Computed values

Q: What does LDA give for C54 TiGe2 ((001) in-plane biaxial strain of +0.5%)?
A: The mean atomic volume is 15.3 A^3/atom.
In experiments on unstrained TiGe2 (Fddd), the volume is 15.97 Å³/atom (diffraction).

Task: estimate the r²SCAN+rVV10 result for tetragonal SnIn2Te (I-42d, no. 122) (evaluated at temperature T = 600 K).
Answer: lattice thermal conductivity along the a axis within a single 100 nm grain 1.1 W/m·K, lattice thermal conductivity along the b axis within a single 100 nm grain 1.1 W/m·K and c-axis lattice thermal conductivity of a single 100 nm grain 1.0 W/m·K

Q: What does r²SCAN+rVV10 give for triclinic C13H22O5 (P-1, no. 2)?
A: The electron effective mass at 21° from the normal to the ab plane is 16 m_0 and the effective electron mass along a direction 17° from [010] is 32 m_0.

Q: What does HSE06 give for orthorhombic ordered Mg0.25Zn0.75Se (Pmm2, no. 25)?
A: The me* is 0.15 m_0.